DFT results

crystal & symmetry & case & measured & method & result \\
\hline
LiMgN & F-43m & - & - & DFT (PBEsol) & wavenumber of the lowest-lying optical phonon at the Brillouin zone centre (negative if imaginary) 445.6 1/cm; average linear thermal expansion coefficient at 300 K 13.16 ×10⁻⁶ K⁻¹; Grüneisen constant γ at 300 K 1.396; heat capacity C$_{p}$ at 300 K 55.23 J/(mol K); entropy S at T = 298.15 K 41.28 J/(mol K) \\
TaRu$_{2}$Ti intermetallic & No. 225 & - & - & r2SCAN meta-GGA & wavenumber of the lowest-lying optical phonon at the Brillouin zone centre (negative if imaginary) 165.5 1/cm; average linear thermal expansion coefficient at 300 K 7.096 ×10⁻⁶ K⁻¹; Grüneisen constant γ at 300 K 2.021; heat capacity C$_{p}$ at 300 K 97.44 J/(mol K); entropy S at T = 298.15 K 131.12 J/(mol K) \\
hafnium niobium carbide (Hf$_{3}$NbC$_{4}$) & No. 47 & - & - & DFT (PBEsol) & wavenumber of the lowest-lying optical phonon at the Brillouin zone centre (negative if imaginary) 136.1 1/cm; average linear thermal expansion coefficient at 300 K 5.413 ×10⁻⁶ K⁻¹; Grüneisen constant γ at 300 K 1.688; heat capacity C$_{p}$ at 300 K 151.36 J/(mol K); entropy S at T = 298.15 K 151.92 J/(mol K) \\
GaAl2N3 & Cmc21 & - & - & r2SCAN meta-GGA & wavenumber of the lowest-lying optical phonon at the Brillouin zone centre (negative if imaginary) 181.6 1/cm; average linear thermal expansion coefficient at 300 K 3.145 ×10⁻⁶ K⁻¹; Grüneisen constant γ at 300 K 0.804; heat capacity C$_{p}$ at 300 K 94.62 J/(mol K); entropy S at T = 298.15 K 69.42 J/(mol K) \\
Zr$_{2}$TiCu intermetallic & No. 123 & - & - & DFT (PBEsol) & wavenumber of the lowest-lying optical phonon at the Brillouin zone centre (negative if imaginary) 115.4 1/cm; average linear thermal expansion coefficient at 300 K 9.225 ×10⁻⁶ K⁻¹; Grüneisen constant γ at 300 K 1.440; heat capacity C$_{p}$ at 300 K 98.92 J/(mol K); entropy S at T = 298.15 K 147.08 J/(mol K) \\
alpha-SSn & No. 62 & pressure: 1.5 GPa & SSn (Pnma) at ambient pressure: heat capacity 49.25 J/(mol K) (298 K), standard entropy 77 J/(mol K) (298 K, marked uncertain); SSn (α, Pnma) at ambient pressure: linear thermal expansion coefficient 14.1 10⁻⁶/K (300 K, average over axes) & DFT (PBEsol) & wavenumber of the lowest-lying optical phonon at the Brillouin zone centre (negative if imaginary) 37.08 1/cm; average linear thermal expansion coefficient at 300 K 11.49 ×10⁻⁶ K⁻¹; Grüneisen constant γ at 300 K 0.912; heat capacity C$_{p}$ at 300 K 47.88 J/(mol K); entropy S at T = 298.15 K 76.40 J/(mol K) \\
ordered Mg$_{0.25}$Cd$_{0.75}$S & No. 215 & - & - & r2SCAN meta-GGA & wavenumber of the lowest-lying optical phonon at the Brillouin zone centre (negative if imaginary) 54.28 1/cm; average linear thermal expansion coefficient at 300 K 4.332 ×10⁻⁶ K⁻¹; Grüneisen constant γ at 300 K 0.515; heat capacity C$_{p}$ at 300 K 45.74 J/(mol K); entropy S at T = 298.15 K 66.78 J/(mol K) \\
hafnium sulfide (HfS$_{2}$) & No. 227 & - & - & PET-OMAD-S (machine-learned potential) & wavenumber of the lowest-lying optical phonon at the Brillouin zone centre (negative if imaginary) 48.40 1/cm; average linear thermal expansion coefficient at 300 K 6.861 ×10⁻⁶ K⁻¹; Grüneisen constant γ at 300 K 0.540; heat capacity C$_{p}$ at 300 K 68.40 J/(mol K); entropy S at T = 298.15 K 92.28 J/(mol K) \\
CuSbSn & No. 216 & - & - & DFT (PBEsol) & wavenumber of the lowest-lying optical phonon at the Brillouin zone centre (negative if imaginary) 94.03 1/cm; heat capacity C$_{p}$ at 300 K 75.84 J/(mol K); entropy S at T = 298.15 K 139.23 J/(mol K) \\
4H-CSi & - & - & linear thermal expansion coefficient 4 10⁻⁶/K (4H), linear thermal expansion coefficient 4.2 10⁻⁶/K (4H, in the basal plane), linear thermal expansion coefficient 4.68 10⁻⁶/K (4H, along c), heat capacity 28 J/(mol K) (4H); CSi (phase not stated): Grüneisen parameter 0.76 (high-temperature value, thermal expansion) & PET-OMAD-S (machine-learned potential) & wavenumber of the lowest-lying optical phonon at the Brillouin zone centre (negative if imaginary) 186.1 1/cm; average linear thermal expansion coefficient at 300 K 2.358 ×10⁻⁶ K⁻¹; linear thermal expansion coefficient perpendicular to the c axis at 300 K 2.021 ×10⁻⁶ K⁻¹; α$_{c}$ at 300 K 3.032 ×10⁻⁶ K⁻¹; Grüneisen constant γ at 300 K 0.686; heat capacity C$_{p}$ at 300 K 27.42 J/(mol K) \\
α-quartz O$_{2}$Si & - & - & linear thermal expansion coefficient 14 10⁻⁶/K (quartz, 293 to 473 K), linear thermal expansion coefficient 14.2 10⁻⁶/K (low quartz, in the basal plane, 273 to 393 K), linear thermal expansion coefficient 14 10⁻⁶/K (low quartz, along c, 273 to 833 K), Grüneisen parameter 0.66 (quartz), heat capacity 44.4 J/(mol K) (298.15 K, evaluated compilation) & PET-OMAD-S (machine-learned potential) & wavenumber of the lowest-lying optical phonon at the Brillouin zone centre (negative if imaginary) 123.2 1/cm; average linear thermal expansion coefficient at 300 K 5.536 ×10⁻⁶ K⁻¹; linear thermal expansion coefficient perpendicular to the c axis at 300 K 4.587 ×10⁻⁶ K⁻¹; α$_{c}$ at 300 K 7.434 ×10⁻⁶ K⁻¹; Grüneisen constant γ at 300 K 0.286; heat capacity C$_{p}$ at 300 K 45.69 J/(mol K) \\
LaCuAl6 & P4/mmm & - & - & r2SCAN meta-GGA & wavenumber of the lowest-lying optical phonon at the Brillouin zone centre (negative if imaginary) 76.18 1/cm; average linear thermal expansion coefficient at 300 K 12.35 ×10⁻⁶ K⁻¹; Grüneisen constant γ at 300 K 1.542; heat capacity C$_{p}$ at 300 K 184.16 J/(mol K); entropy S at T = 298.15 K 225.04 J/(mol K) \\
ordered In$_{0.5}$Al$_{0.5}$O & No. 194 & - & - & r2SCAN meta-GGA & wavenumber of the lowest-lying optical phonon at the Brillouin zone centre (negative if imaginary) 49.48 1/cm; average linear thermal expansion coefficient at 300 K 7.607 ×10⁻⁶ K⁻¹; linear thermal expansion coefficient perpendicular to the c axis at 300 K 7.443 ×10⁻⁶ K⁻¹; α$_{c}$ at 300 K 7.936 ×10⁻⁶ K⁻¹; Grüneisen constant γ at 300 K 1.462; heat capacity C$_{p}$ at 300 K 37.48 J/(mol K) \\
chalcopyrite As$_{2}$GeMg & - & - & - & DFT (PBEsol) & wavenumber of the lowest-lying optical phonon at the Brillouin zone centre (negative if imaginary) 62.45 1/cm; average linear thermal expansion coefficient at 300 K 3.597 ×10⁻⁶ K⁻¹; Grüneisen constant γ at 300 K 0.395; heat capacity C$_{p}$ at 300 K 92.40 J/(mol K); entropy S at T = 298.15 K 133.36 J/(mol K) \\
magnesium yttrium carbide (MgY$_{3}$C) & No. 221 & - & - & PET-OMAD-S (machine-learned potential) & wavenumber of the lowest-lying optical phonon at the Brillouin zone centre (negative if imaginary) 104.2 1/cm; average linear thermal expansion coefficient at 300 K 9.343 ×10⁻⁶ K⁻¹; Grüneisen constant γ at 300 K 1.162; heat capacity C$_{p}$ at 300 K 116.65 J/(mol K); entropy S at T = 298.15 K 164.35 J/(mol K) \\
calcium germanide (CaGe) & No. 63 & - & - & PET-OMAD-S (machine-learned potential) & wavenumber of the lowest-lying optical phonon at the Brillouin zone centre (negative if imaginary) 88.78 1/cm; average linear thermal expansion coefficient at 300 K 17.66 ×10⁻⁶ K⁻¹; Grüneisen constant γ at 300 K 1.526; heat capacity C$_{p}$ at 300 K 48.78 J/(mol K); entropy S at T = 298.15 K 70.46 J/(mol K) \\
α-CdSO4 & Pmn21 & - & heat capacity 99.6 J/(mol K) (orthorhombic), standard entropy 123 J/(mol K) (orthorhombic, 298 K) & r2SCAN meta-GGA & wavenumber of the lowest-lying optical phonon at the Brillouin zone centre (negative if imaginary) 64.06 1/cm; average linear thermal expansion coefficient at 300 K 9.496 ×10⁻⁶ K⁻¹; Grüneisen constant γ at 300 K 0.825; heat capacity C$_{p}$ at 300 K 101.04 J/(mol K); entropy S at T = 298.15 K 123.00 J/(mol K) \\
lithium mercury iodide (Li$_{2}$HgI$_{4}$) & No. 111 & - & - & DFT (PBEsol) & wavenumber of the lowest-lying optical phonon at the Brillouin zone centre (negative if imaginary) 31.94 1/cm; average ε$_{∞}$ 4.534; average linear thermal expansion coefficient at 300 K 28.12 ×10⁻⁶ K⁻¹; Grüneisen constant γ at 300 K 0.916; heat capacity C$_{p}$ at 300 K 169.96 J/(mol K); entropy S at T = 298.15 K 340.69 J/(mol K) \\
In2GaAl2As5 & I-4m2 & - & - & DFT (PBEsol) & wavenumber of the lowest-lying optical phonon at the Brillouin zone centre (negative if imaginary) 43.39 1/cm; average linear thermal expansion coefficient at 300 K 4.026 ×10⁻⁶ K⁻¹; Grüneisen constant γ at 300 K 0.506; heat capacity C$_{p}$ at 300 K 230.8 J/(mol K); entropy S at T = 298.15 K 341.5 J/(mol K) \\
AlPSe4 & I-4 & - & - & DFT (PBEsol) & wavenumber of the lowest-lying optical phonon at the Brillouin zone centre (negative if imaginary) 55.21 1/cm; average ε$_{∞}$ 7.308; average linear thermal expansion coefficient at 300 K 13.74 ×10⁻⁶ K⁻¹; Grüneisen constant γ at 300 K 0.573; heat capacity C$_{p}$ at 300 K 136.14 J/(mol K); entropy S at T = 298.15 K 208.08 J/(mol K) \\
WC-type MoN & No. 187 & - & - & r2SCAN meta-GGA & wavenumber of the lowest-lying optical phonon at the Brillouin zone centre (negative if imaginary) 495.9 1/cm; average linear thermal expansion coefficient at 300 K 7.345 ×10⁻⁶ K⁻¹; linear thermal expansion coefficient perpendicular to the c axis at 300 K 6.064 ×10⁻⁶ K⁻¹; α$_{c}$ at 300 K 9.908 ×10⁻⁶ K⁻¹; Grüneisen constant γ at 300 K 2.408; heat capacity C$_{p}$ at 300 K 41.58 J/(mol K) \\
Y2AgSi & Fm-3m & - & - & DFT (PBEsol) & wavenumber of the lowest-lying optical phonon at the Brillouin zone centre (negative if imaginary) 94.74 1/cm; average linear thermal expansion coefficient at 300 K 11.06 ×10⁻⁶ K⁻¹; Grüneisen constant γ at 300 K 1.462; heat capacity C$_{p}$ at 300 K 99.32 J/(mol K); entropy S at T = 298.15 K 164.24 J/(mol K) \\
ScCu$_{4}$In intermetallic & No. 216 & - & - & PET-OMAD-S (machine-learned potential) & wavenumber of the lowest-lying optical phonon at the Brillouin zone centre (negative if imaginary) 93.50 1/cm; average linear thermal expansion coefficient at 300 K 14.92 ×10⁻⁶ K⁻¹; Grüneisen constant γ at 300 K 1.886; heat capacity C$_{p}$ at 300 K 145.80 J/(mol K); entropy S at T = 298.15 K 208.56 J/(mol K) \\
CdInSbSe & R3m & - & - & PET-OMAD-S (machine-learned potential) & wavenumber of the lowest-lying optical phonon at the Brillouin zone centre (negative if imaginary) 37.65 1/cm; average linear thermal expansion coefficient at 300 K 3.063 ×10⁻⁶ K⁻¹; Grüneisen constant γ at 300 K 0.315; heat capacity C$_{p}$ at 300 K 96.68 J/(mol K); entropy S at T = 298.15 K 173.32 J/(mol K) \\
scandium vanadium oxide (ScVO$_{4}$) & No. 13 & - & ScVO4 (zircon, I41/amd): linear thermal expansion coefficient 4.05 10⁻⁶/K (along a, 293 to 1473 K, high-temperature XRD) & DFT (PBEsol) & wavenumber of the lowest-lying optical phonon at the Brillouin zone centre (negative if imaginary) 91.57 1/cm; average linear thermal expansion coefficient at 300 K 14.45 ×10⁻⁶ K⁻¹; Grüneisen constant γ at 300 K 2.170; heat capacity C$_{p}$ at 300 K 113.04 J/(mol K); entropy S at T = 298.15 K 97.50 J/(mol K) \\
Al3P2Sb & Imm2 & - & - & PET-OMAD-S (machine-learned potential) & wavenumber of the lowest-lying optical phonon at the Brillouin zone centre (negative if imaginary) 85.70 1/cm; average linear thermal expansion coefficient at 300 K 3.505 ×10⁻⁶ K⁻¹; Grüneisen constant γ at 300 K 0.473; heat capacity C$_{p}$ at 300 K 129.12 J/(mol K); entropy S at T = 298.15 K 153.18 J/(mol K) \\
layered hexagonal MgMoN$_{2}$ & - & pressure: 3 GPa & - & r2SCAN meta-GGA & wavenumber of the lowest-lying optical phonon at the Brillouin zone centre (negative if imaginary) 127.6 1/cm; average linear thermal expansion coefficient at 300 K 5.059 ×10⁻⁶ K⁻¹; linear thermal expansion coefficient perpendicular to the c axis at 300 K 4.846 ×10⁻⁶ K⁻¹; α$_{c}$ at 300 K 5.484 ×10⁻⁶ K⁻¹; Grüneisen constant γ at 300 K 1.463; heat capacity C$_{p}$ at 300 K 66.96 J/(mol K) \\
zirconium platinum silicide (ZrPtSi) & No. 62 & - & - & DFT (PBEsol) & wavenumber of the lowest-lying optical phonon at the Brillouin zone centre (negative if imaginary) 80.58 1/cm; average linear thermal expansion coefficient at 300 K 7.507 ×10⁻⁶ K⁻¹; Grüneisen constant γ at 300 K 1.937; heat capacity C$_{p}$ at 300 K 68.40 J/(mol K); entropy S at T = 298.15 K 86.79 J/(mol K) \\
AlCNSi & No. 156 & - & - & r2SCAN meta-GGA & wavenumber of the lowest-lying optical phonon at the Brillouin zone centre (negative if imaginary) 258.3 1/cm; average linear thermal expansion coefficient at 300 K 2.598 ×10⁻⁶ K⁻¹; linear thermal expansion coefficient perpendicular to the c axis at 300 K 2.677 ×10⁻⁶ K⁻¹; α$_{c}$ at 300 K 2.440 ×10⁻⁶ K⁻¹; Grüneisen constant γ at 300 K 0.749; heat capacity C$_{p}$ at 300 K 56.64 J/(mol K) \\
GeO$_{4}$Ti & No. 65 & - & - & DFT (PBEsol) & wavenumber of the lowest-lying optical phonon at the Brillouin zone centre (negative if imaginary) 111.1 1/cm; average linear thermal expansion coefficient at 300 K 6.407 ×10⁻⁶ K⁻¹; Grüneisen constant γ at 300 K 1.409; heat capacity C$_{p}$ at 300 K 109.56 J/(mol K); entropy S at T = 298.15 K 93.24 J/(mol K) \\
scandium indium yttrium nitride (Sc$_{2}$InYN$_{4}$) & No. 65 & - & - & DFT (PBEsol) & wavenumber of the lowest-lying optical phonon at the Brillouin zone centre (negative if imaginary) 119.6 1/cm; average linear thermal expansion coefficient at 300 K 10.13 ×10⁻⁶ K⁻¹; Grüneisen constant γ at 300 K 2.144; heat capacity C$_{p}$ at 300 K 164.32 J/(mol K); entropy S at T = 298.15 K 162.32 J/(mol K) \\
Ge3SiO8 & Pmmm & - & - & r2SCAN meta-GGA & wavenumber of the lowest-lying optical phonon at the Brillouin zone centre (negative if imaginary) 127.3 1/cm; average linear thermal expansion coefficient at 300 K 4.574 ×10⁻⁶ K⁻¹; Grüneisen constant γ at 300 K 1.197; heat capacity C$_{p}$ at 300 K 194.6 J/(mol K); entropy S at T = 298.15 K 145.0 J/(mol K) \\